Calculated properties

When TiSnZrS6 [P-31c, #163] is calculated with rev-vdW-DF2, the volume is 22 Å³ per atom. We ran r2SCAN+U on AgNi2IrO6 [R3, #146] and found that its volume is 11 Å³ per atom. When GaHfSbO6 [P312] is calculated with r2SCAN+rVV10, the volume is 11 Å³ per atom. When C12H12N2O2 [P-1] (at 3 GPa) is calculated with r2SCAN+D3(BJ), the volume is 8 Å³ per atom. We ran vdW-DF3-opt2 on CaBi2Se4 [R-3m, #166] and found that its volume is 28 Å³ per atom. We ran DFT (r2SCAN) on CaAu2InAl [P4/nmm] and found that its volume is 22 Å³ per atom. When Au8In2Sb [C2/m, #12] is calculated with DFT (r2SCAN), the volume is 20 Å³ per atom. We ran DFT (r2SCAN) on θ-copper dialuminide and found that its volume is 14 Å³ per atom. In experiments on it, the volume is 14.96 Å³/atom (diffraction). We ran r2SCAN+rVV10 on Co4RuNi [P-6m2, #187] and found that its volume is 11 Å³ per atom. When C14H14ClNO4 [P-1] is calculated with r2SCAN+rVV10, the volume is 9 Å³ per atom. When Sr2Co2In [Immm] (spins alternating (001) planes) is calculated with DFT-PBEsol, the volume is 23 Å³ per atom. When In5As3Sb2 [Imm2] is calculated with DFT (r2SCAN), the volume is 31 Å³ per atom. When SRO [Pnma, #62] is calculated with DFT (r2SCAN), the volume is 12 Å³ per atom. In experiments on it, the volume is 12.08 Å³/atom (diffraction). We ran HSE06+D3 on ScSnSbS5 [P2_1/m, #11] and found that its volume is 22 Å³ per atom. When Sc2Si3Ge [R-3m, #166] is calculated with DFT (LDA), the volume is 16 Å³ per atom. We ran DFT (r2SCAN) on RbBeMnS3 [Cmcm] and found that its volume is 21 Å³ per atom.